tetragonal Ca$_{2}$ScO$_{3}$F [P4/nmm, #129] by DD-r2SCANH => calculated band gap 6.6 eV
orthorhombic Sr$_{2}$Al$_{2}$O$_{5}$ [Immm, #71] by GW (G0W0@PBEsol) => calculated band gap 4.3 eV
orthorhombic ordered Cs$_{0.75}$K$_{0.25}$Cl [Cmmm, #65] by r2SCAN+rVV10 => calculated band gap 5.3 eV
HgTe [Pnma] by hybrid DFT (HSE06) => calculated band gap 0.8 eV [observed: HgTe (zincblende, F-43m): band gap 0.0 eV (298 K, zero-gap, direct)]
monoclinic C$_{4}$H$_{4}$Li$_{2}$O$_{6}$ [P2$_{1}$/c, #14] by hybrid DFT (HSE06) => calculated band gap 6.2 eV
cubic PdSe$_{2}$ by hybrid DFT (HSE06) => calculated band gap 0.0 eV [observed: PdSe2 (layered pentagonal, Pbca): band gap 0.49 eV (300 K, photoconductor spectral response)]
tetragonal LaAg$_{3}$Al [I4mm, #107] by HSEsol => calculated band gap 0.0 eV
monoclinic CsCr$_{2}$SnO$_{8}$ [C2/m, #12] by hybrid DFT (HSE06) => calculated band gap 0.0 eV